DFT results

| compound | symmetry | case | theory | remark | result | measured |
|---|---|---|---|---|---|---|
| Zr3Pd4Ge2Si2 | Immm | - | r²SCAN | - | volume-normalised absorption cross-section of a small spherical particle in water over 400–700 nm 12 μm²/μm³; volume-normalised absorption cross-section of a small spherical particle in water over 700–1350 nm 4.6 μm²/μm³ | - |
| bixbyite Sc2O3 | - | substitutional C on the O site | r²SCAN with HSE06 band edges | - | trap level E_t − E_v (+2/+1) 2.87 eV; trap depth E_c − E_t (+2/+1) 2.82 eV | - |
| SrRh2Sn2 | Cmme | In substituting for Sn (5-fold site), 1 in 12 | HSE | - | energy of substitution 0.47 eV | - |
| AuAlSe2 | P42/m | (100) surface, ending in half a plane of Au over Se | r²SCAN+rVV10 | - | direction-averaged surface stress (tensile positive) 0.2 N/m | - |
| MgCaBaP2 | #36 | - | r²SCAN and r²SCAN+rVV10 | - | max. polar LO freq. 377 cm-1 | - |
| wolframite-type WZnO4 | - | neutral W vacancy defect, W-rich conditions | r²SCAN | - | total magnetic moment change ΔM 0.0 μB | - |
| Pt4NiV | #65 | - | r²SCAN | - | minimum nickel–platinum bond distance d_min 2.59 Å; minimum vanadium–platinum bond distance d_min 2.59 Å | - |
| Cu2YAs2 | #164 | - | r²SCAN | - | bulk modulus 96 GPa | - |
| yavapaiite-type BaSnP2O8 | - | Mössbauer hyperfine parameters of 119Sn | r²SCAN | - | isomer shift at Sn nuclei (CaSnO3 or SnO2 standard) -0.21 mm/s; Sn quadrupole splitting 0.30 mm/s; V_zz at the Sn nucleus -3.57 ×10²¹ V/m²; η_Q(Sn) 0.08 | - |
| ZnAu2Pd2La | #65 | - | r²SCAN | - | C44 17.6 GPa; C55 47.6 GPa; C66 32.7 GPa | - |
| C-type Y2O3 | - | pair made of substitutional Si on the Y site and substitutional Si on the Y site | PBE0 | the host may rearrange around Si_Y–Si_Y(+4) | trap level E_t − E_v (+4/+3) 0.76 eV | - |
| Sr3NF3 | #221 | - | r²SCAN | - | upper limit of the phonon spectrum 449 cm-1; ω_LO,max at Γ 448 cm-1; phonon band center 195 cm-1; Debye temperature from the first moment of the phonon density of states 374 K; widest gap in the phonon density of states 0 cm-1; zero-point vibrational energy 36.2 meV/atom | - |
| NiP2O6 | #15 | - | r²SCAN+U | - | 3d-projected electron count per Ni site in the occupied bands 8.2; occupied Ni 3d band center relative to the valence band maximum -1.95 eV; 3p-projected electron count per P site in the occupied bands 1.1; occupied P 3p band center relative to the valence band maximum -6.27 eV; 2p-projected electron count per O site in the occupied bands 5.1; occupied O 2p band center relative to the valence band maximum -3.46 eV | - |
| Co4Fe3Mn | #123 | - | r²SCAN | - | absorptive part of the interband relative permittivity at 3 eV 19; absorptive part of the interband relative permittivity at 5 eV 5.4 | - |
| MoVNbO6 | #15 | - | HSE | - | theoretical energy gap 0.82 eV | - |
| Y3BiTe | Pnma | - | r²SCAN+rVV10 | - | 4d-projected electron count per Y site in the occupied bands 2.2; occupied Y 4d band centre relative to E_F -2.05 eV; 6s-projected electron count per Bi site in the occupied bands 1.6; occupied Bi 6s band centre relative to E_F -11.54 eV; 6p-projected electron count per Bi site in the occupied bands 3.8; occupied Bi 6p band centre relative to E_F -3.06 eV | - |
| SrZn(OH)4·H2O | #2 | - | r²SCAN | - | bulk modulus 39 GPa | - |
| In2Ba2O5 | #123 | - | optB88-vdW | - | theoretical energy gap 0.28 eV | In2Ba2O5 (Ima2): optical gap 2.94 eV (at an unstated temperature, by diffuse reflectance spectroscopy, on a polycrystal) |
| Cs2LiYBi2 | Ibam | - | r²SCAN+rVV10 | - | theoretical spin-orbit-corrected direct band-gap energy 1.03 eV | - |
| Sn2CuTi | #129 | - | r²SCAN | - | optical reflectivity R at 450 nm 55 %; optical reflectivity R at 550 nm 57 %; optical reflectivity R at 633 nm 58 %; optical reflectivity R at 650 nm 58 % | - |
| SnScAgS4 | #74 | CB electrons | HSE06 + spin-orbit coupling | - | maximum power factor divided by relaxation time at room temperature with a Seebeck coefficient magnitude of at least 100 μV/K 1.9 ×10¹⁰ W/(m K² s); maximum power factor divided by relaxation time at 600 K with a Seebeck coefficient magnitude of at least 100 μV/K 5.1 ×10¹⁰ W/(m K² s); maximum power factor divided by relaxation time at 900 K with a Seebeck coefficient magnitude of at least 100 μV/K 15 ×10¹⁰ W/(m K² s) | - |
| CrSbSe3 | #62 | 300 K | r²SCAN+rVV10 | - | frequency at 50% cumulative lattice thermal conductivity 46 cm-1; frequency at 90% cumulative lattice thermal conductivity 120 cm-1 | - |
| tetragonal W2B(001) on an orthorhombic SrSnO3(010) substrate | - | - | r²SCAN+rVV10 | - | d_min (film–substrate) 2.04 Å; interface dipole potential step ΔV 1.28 eV | - |
| Ni13Yb3B2 | #191 | - | r²SCAN | - | spin polarisation of the current 45 % | - |